DFT results

InGa3PNBi2 in Pmm2
functional: DFT (PBEsol)
V/N: 23.2 Å^3/atom

GaTa2Si in P6_3/mmc
functional: DFT (r2SCAN)
V/N: 17.4 Å^3/atom

GaBaAsF in P4/nmm
functional: DFT (r2SCAN)
V/N: 22.5 Å^3/atom

PbBeNa2P2 in P3m1, biaxially strained by -2% in the (0001) plane
functional: B1WC
V/N: 20.8 Å^3/atom

Zn3CdIn2P2N8 in P1
functional: r²SCAN+SOC
V/N: 12.0 Å^3/atom

Sc5Se2 in C2/c
functional: DFT (r2SCAN)
V/N: 22.0 Å^3/atom

Al8Cu2Pt2CaSr3 in Cm
functional: hybrid DFT (HSE06)
V/N: 21.5 Å^3/atom

IrRh3Nb4 in Pmmm
functional: DFT (r2SCAN)
V/N: 15.7 Å^3/atom

Ga2B5N6P in R3m, biaxially strained by +2% in the (0001) plane
functional: DFT (r2SCAN)
V/N: 8.6 Å^3/atom

Ga2TeSe in Ima2
functional: MACE-MPA-0 (machine-learned potential)
V/N: 27.4 Å^3/atom

lanthanum orthoniobate in P2/c
functional: DFT (r2SCAN)
V/N: 13.8 Å^3/atom
experiment: LaNbO4 (C2/c): volume = 13.95 Å³/atom (diffraction)

chalcopyrite-type zinc germanium diphosphide
functional: PET-OMat-S+D3(BJ) (machine-learned potential)
V/N: 19.7 Å^3/atom
experiment: volume = 20.05 Å³/atom (diffraction)

anhydrous calcium tartrate in C2/c
functional: r²SCAN+rVV10
V/N: 9.1 Å^3/atom
experiment: volume = 9.39 Å³/atom (298 K, diffraction)

AuNpO2(TeO3)2 in C2/m
functional: r²SCAN+rVV10
V/N: 15.8 Å^3/atom

W2CuBiO8 in P-1
functional: DFT (r2SCAN)
V/N: 13.3 Å^3/atom
experiment: W2CuBiO8 (P1): volume = 13.12 Å³/atom (diffraction)

ThSi2-type yttrium disilicide in I4_1/amd, uniaxial strain ∥ [100]: +3%
functional: HISS
V/N: 19.0 Å^3/atom
experiment: unstrained YSi2 (P6/mmm): volume = 17.53 Å³/atom (diffraction)

CoNbHfSi2 in I-4m2
functional: DFT (r2SCAN)
V/N: 15.5 Å^3/atom

PbSnLa4O10 in P2/m, uniaxial strain ∥ [010]: +1.5%
functional: hybrid DFT (HSE06)
V/N: 13.8 Å^3/atom

Ti5Hf2 in R-3m
functional: DFT (r2SCAN)
V/N: 19.0 Å^3/atom

CrVTi in Imma
functional: DFT (r2SCAN)
V/N: 14.0 Å^3/atom

Ca2SF2 in P-3m1
functional: r²SCAN+rVV10
V/N: 17.1 Å^3/atom

Ba2Pd4Sn3As in P-4m2
functional: DFT (r2SCAN)
V/N: 23.9 Å^3/atom

MoMg2CaO6 in R3
functional: DFT (r2SCAN)
V/N: 11.1 Å^3/atom

SnGe3Se3Te in Amm2
functional: SevenNet-l3i5 (machine-learned potential)
V/N: 25.9 Å^3/atom